Calculations on a neutral vacant Au site (Va_Au) (site 2 of 4) in VAu₆Cu in Pmmm (32-atom cell) with r²SCAN yield a density of states within about 0.4 eV of the Fermi energy of 0.528 states/eV per atom, a net spin magnetization integrated over the cell of 0.000 Bohr magnetons and a highest spin magnetic moment among all atomic sites of 2.748 Bohr magnetons.
With r2SCAN+rVV10 shifted to the HSE06 gap, we obtain for lithium tetraamidoaluminate in P2₁/c a 589 nm index of refraction with vibration direction nearly normal to (001) of 1.59, a refractive index at 589 nm for light polarized at 6° to a of 1.60 and a refractive index along the b axis at 589 nm of 1.61.
With PBE0, we obtain for zircon-type dysprosium vanadate (on the r2SCAN structure) (remark: 4f levels left out) a computed direct gap Eg^dir of 5.25 eV. Experimentally, it has an optical gap of 3.72 eV (roughly, at an unstated temperature, by diffuse reflectance, on a polycrystal).
With r²SCAN, we obtain for Ti₅ZnAl₃ in P6₃/mcm a 11 component of the elastic stiffness tensor in Voigt notation of 250 GPa, a 12 component of the elastic stiffness tensor in Voigt notation of 69.5 GPa, a 13 component of the elastic stiffness tensor in Voigt notation of 40.5 GPa, a 33 component of the elastic stiffness tensor in Voigt notation of 251 GPa and a 44 component of the elastic stiffness tensor in Voigt notation of 69.6 GPa.
Calculations on Sn₂GePb₅ in Cmm2 (+3% biaxial strain in the (001) plane) with GGA-PBEsol (remark: without LO-TO splitting) yield a highest Γ-point phonon frequency of 180 cm^-1.
Calculations on TlPb2Br5 in I4/mcm with r2SCAN+rVV10 yield a principal EFG component Vzz at the Tl site of -0.037 ×10²¹ V/m², an EFG asymmetry parameter η at the Tl site of 0.00, a principal EFG component Vzz at the Pb site of 14.5 ×10²¹ V/m² and an EFG asymmetry parameter η at the Pb site of 0.70.
Calculations on neutral Li in an interstitial position (Liᵢ) in Nb₂W₂STe₇ in P3m1 (36-atom cell) with r2SCAN+SOC yield a density of states within about 0.4 eV of the Fermi energy of 0.426 states/eV per atom.
Calculations on C₁₄H₃₄B₁₈CoOS₄ in P1 with r2SCAN+rVV10 shifted to the HSE06 gap yield a computed absorption onset energy minus bandgap of 1.93 eV, a threshold energy for direct absorption of 10 per micrometer of 2.79 eV, an α at 589 nm (direct transitions only) of 0.00 per μm and a photovoltaic efficiency limit of a 0.5 μm film from direct optical transitions of 1.7 %.
Calculations on Ti₂InSb₃ in P4̄m2 with HSE yield a largest sphere-integrated Ti moment magnitude of 0.55 Bohr magnetons.
Calculations on a film of AlNb on amorphous Al₂O₃ with r²SCAN (remark: a learned potential made the glass) yield a work function of the separated electrode of 4.19 eV and a work of separation W_sep without relaxation of 1.83 J m-2.
With r2SCAN shifted to the HSE06 gap, we obtain for Sr₃ZrF₁₀ in Cmcm a refractive index for 589 nm light polarised parallel to the a-axis of 1.53, a refractive index along the b axis at 589 nm of 1.52 and a nc(589 nm) of 1.54.
Calculations on Ta₂FePtSn₂ in I4̄2d with r²SCAN yield an electron effective mass m* of 0.36 m_e.
With r2SCAN + SOC, we obtain for electrons as charge carriers in claudetite I (arsenic(III) oxide) a Seebeck coefficient at 300 K and a carrier concentration of 1e+18 cm⁻³ of -545 uV/K, a Seebeck coefficient at 300 K and a carrier concentration of 1e+19 cm⁻³ of -349 uV/K, a Seebeck coefficient at 300 K and a carrier concentration of 1e+20 cm⁻³ of -165 uV/K and a Seebeck coefficient at 300 K and a carrier concentration of 1e+21 cm⁻³ of -49 uV/K.
Calculations on YHf₂N₃ in P3̄m1 (+1% uniaxial strain along [0001]) with r2SCAN+D3(BJ)-ATM yield a density of states within about 0.2 eV of the Fermi energy of 0.241 states/eV per atom, a strain energy per atom of 1.469 meV atom⁻¹ and a uniaxial stress (tension positive) of 3.801 GPa.
Calculations on Zr₂CN in C2/m (on the lattice of Ti2CN) with DFT-LDA yield a density of states within about 0.2 eV of the Fermi energy of 0.216 states/eV per atom.
With optB86b-vdW, we obtain for the (001) surface of YAgS2 in P-421m (8.2 Å film) a surface ionization potential (IP) of 5.7 eV.
With r2SCAN + SOC, we obtain for electrons as charge carriers in Ti₃SnO₈ in Immm a Seebeck coefficient at 900 K and a carrier concentration of 1e+18 cm⁻³ of -754 uV/K, a Seebeck coefficient at 900 K and a carrier concentration of 1e+19 cm⁻³ of -556 uV/K, a Seebeck coefficient at 900 K and a carrier concentration of 1e+20 cm⁻³ of -360 uV/K and a Seebeck coefficient at 900 K and a carrier concentration of 1e+21 cm⁻³ of -182 uV/K.
With r²SCAN, we obtain for LaYCo2Ge4 in Amm2 a principal EFG component Vzz at the La site of 4.23 ×10²¹ V/m², an EFG asymmetry parameter η at the La site of 0.62, a magnitude of e²qQ/h at the La site of 21.0 MHz, a max. NQR freq. (La) of 4.33 MHz, a principal EFG component Vzz at the Y site of 1.73 ×10²¹ V/m² and an EFG asymmetry parameter η at the Y site of 0.51.
With r2SCAN+rVV10 with HSE06 band edges, we obtain for Hg-site Li (Li_Hg) in ordered Mg₀.₂₅Hg₀.₇₅Te in P4̄3m (in the growth that favours it most) a formation energy E_f of the defect with charge +1 for a Fermi level at the top of the valence band of 1.14 eV, a formation energy E_f of the defect with charge 0 for a Fermi level at the top of the valence band of 0.76 eV and a formation energy E_f of the defect with charge -1 for a Fermi level at the top of the valence band of 0.78 eV.
With r²SCAN, we obtain for a 2D sheet of antimony sulfide (-1.6% uniaxial strain along a shortest lattice vector) an ionization potential (IP) of 5.6 eV.
Calculations on Cs₄CaU₃O₁₂ in Im3̄m with r2SCAN + SOC yield a hole-band spin splitting of 0.00 meV, a spin-splitting coefficient αVB of 0.00 eV Å, a conduction band spin-splitting energy of 0.00 meV and a conduction-band spin-splitting constant α of 0.00 eV Å.
Calculations on Sc₆Sn₂Sb in P6̄2m with r²SCAN yield a colour parameter L* of 72, a CIELAB a* (+ red, − green) of 4, a CIELAB yellow-blue coordinate b* of 1 and a CIELAB chroma of 4.
Calculations on InSbSe₄ in P2/m with r2SCAN+rVV10 yield an imaginary part of the dielectric constant due to interband transitions at 0.5 eV of 2.3, an imaginary part of the dielectric constant due to interband transitions at 0.75 eV of 6.3, an imaginary part of the dielectric constant due to interband transitions at 1 eV of 8.5, an imaginary part of the dielectric constant due to interband transitions at 1.25 eV of 8.0, an imaginary part of the dielectric constant due to interband transitions at 1.5 eV of 8.5 and an imaginary part of the dielectric constant due to interband transitions at 2 eV of 4.3.
Calculations on cubic perovskite cesium calcium hydride with r²SCAN yield an E_hull of 6 meV atom⁻¹, an atomisation energy per atom of 2.46 eV atom⁻¹ and a mass density of 3.00 g/cm^3.
Calculations on K₃ScS₃ in C2/m with r2SCAN+rVV10 yield a splitting of the top two valence bands of 0.05 eV.
Calculations on Y4Mo2Ga3C3 in C2/c with r²SCAN yield a cell volume per atom of 17 Å³ per atom.
With r²SCAN, we obtain for La₂SbO₂ in I4/mmm a colour parameter L* of 42, a CIELAB a* (+ red, − green) of 28, a CIELAB yellow-blue coordinate b* of -12 and a CIELAB chroma of 31.
With r2SCAN+rVV10, we obtain for ZnInGaTe₂S₂ in P1 a 11 component of the elastic stiffness tensor in Voigt notation of 51.9 GPa, a 12 component of the elastic stiffness tensor in Voigt notation of 27.1 GPa, a 13 component of the elastic stiffness tensor in Voigt notation of 34.5 GPa, a 22 component of the elastic stiffness tensor in Voigt notation of 57.6 GPa, a 23 component of the elastic stiffness tensor in Voigt notation of 34.0 GPa and a 33 component of the elastic stiffness tensor in Voigt notation of 61.6 GPa.
With r²SCAN, we obtain for TaNbVRh in P4mm a formation energy per atom of -0.3 eV atom⁻¹.
With r²SCAN, we obtain for Sc₂TaRu₃ in Cmmm a computed SOC-corrected band gap of 0.00 eV.
Calculations on electrons in Ba3Y2O6 in I4/mmm with r2SCAN + SOC yield a Seebeck coefficient at 900 K and a carrier concentration of 1e+18 cm⁻³ of -652 uV/K, a Seebeck coefficient at 900 K and a carrier concentration of 1e+19 cm⁻³ of -454 uV/K, a Seebeck coefficient at 900 K and a carrier concentration of 1e+20 cm⁻³ of -256 uV/K and a Seebeck coefficient at 900 K and a carrier concentration of 1e+21 cm⁻³ of -75 uV/K.
Calculations on KAuICl in R3m with r²SCAN yield a computed energy gap of 3.4 eV.